Calculated properties

According to r2SCAN, MnPt12Ga3 (P4/mmm) has a Mn 3d PDOS at E$_F$ (states/eV/Mn atom) of 0.35, a Pt 5d PDOS at E$_F$ (states/eV/Pt atom) of 0.84, a Ga 4s PDOS at E$_F$ (states/eV/Ga atom) of 0.10 and a Ga 4p PDOS at E$_F$ (states/eV/Ga atom) of 0.092.
At the HSE06 level, ZnGe2(NH3)2(CH3)2SeS3 (P1) shows a ΔE$_f$ of -0.4 eV per atom.
At the r2SCAN level, Rh$_6$LaSb$_4$ (P-6m2, No. 187) shows a ΔE$_f$ of -0.7 eV per atom.
According to r2SCAN, TiPdZn6 (Amm2) has a ρλ figure of merit along the worst transport axis of 33.7 ×10⁻¹⁶ Ω m².
According to r2SCAN+rVV10, Pnma Ni2Si(100) on P4/nmm BaHBr(001) (remark: this method failed a lab check: work of separation) has an ideal work of separation (W$_{sep}$) of 0.716 J m⁻².
According to r2SCAN shifted to the HSE06 gap, KHSeO$_3$ (P-1, No. 2) has a n at 589 nm along the indicatrix axis 16° from the crystallographic c axis of 1.66, a principal refractive index at 589 nm (45° from a) of 1.75 and a refractive index at 589 nm in a direction 28° from the b axis of 1.79.
At the PBEsol level, Ga$_7$NP$_6$ (I-4m2, No. 119) shows a m$_h$* (harmonic average over directions) of 0.209 mₑ.
At the r2SCAN+rVV10 level, B2 PbTe (remark: has imaginary modes) shows a largest imaginary phonon frequency of -74 1/cm and a highest lattice vibrational frequency of 105 1/cm.
According to r2SCAN, ZnTiMg (P4/nmm, No. 129) (remark: metallic, and in good metals electrons carry most of the heat) has a K/μ of 1.52, a longitudinal speed of sound of 5.26 km/s, a transverse wave speed c$_T$ of 3.12 km/s, a mean acoustic wave velocity of 3.45 km/s, a Debye temperature of 394 K and a minimum phonon thermal conductivity of 0.94 W m⁻¹ K⁻¹.
At the r2SCAN+rVV10 level, In$_2$Co$_3$P$_4$ (P2$_1$/c, No. 14) (remark: the magnetic order is undecided) shows a maximum local moment m$_{max}$ of 0.07 Bohr magnetons, a saturation magnetisation μ_0M_s of 0.00 T, an abs(P(E$_F$)) of 5 % and a ferromagnetic stabilization energy relative to the lowest competing magnetic order of 0.0 meV per magnetic atom.
According to r2SCAN, RuCu2Al3 (P4/mmm) has a ρλ figure of merit along the worst transport axis of 24.1 ×10⁻¹⁶ Ω m².
At the r2SCAN+rVV10 level, SnSiO$_3$ (R-3, No. 148) shows a ΔE$_f$ of -2.4 eV per atom.
At the r2SCAN+rVV10 with HSE06 band edges level, Pt$_2$Ge$_3$(100)/hexagonal CdS(10-10) (remark: this method failed a lab check: a barrier's change between two metals on one substrate) shows an electron injection barrier of 0.22 eV and a hole injection barrier of 1.98 eV.
According to r2SCAN, ZrPt2Ag (I4/mmm) has an unscreened Drude ħω_p of 4.70 eV, a smallest principal Drude plasma energy ħω_p of 4.26 eV, a lowest-energy plasmon of 11.94 eV, an onset of interband transitions of 0.76 eV, a solar absorptance of an opaque sample of 46 % and a daylight transmission at 10 nm thickness of 17 %.
According to r2SCAN, Cu$_3$Sr$_2$Si$_2$ (C2/m, No. 12) has an Im ε$_{inter}$ at ħω = 3 eV of 9.7 and an Im ε$_{inter}$ at ħω = 5 eV of 5.8.
According to HSE06, SiC (P63mc) has a clamped-ion dielectric permittivity ε(∞) of 6.43, a refractive index of 2.54, a linear birefringence of 0.044, a reflectance R (hν < E$_g$) of 0.189 and an electronic polarizability α$_e$ of 3.18 Å³ per formula unit. Measurements on SiC (3C, F-43m) find an electronic permittivity of 6.52 (300 K). Measurements on SiC (6-layer polytype, P63mc) find a size of the birefringence of 0.043 (at 589 nm, Thibault's sodium-light value). Measurements on SiC (α, P63mc) find a refractive index of 2.68.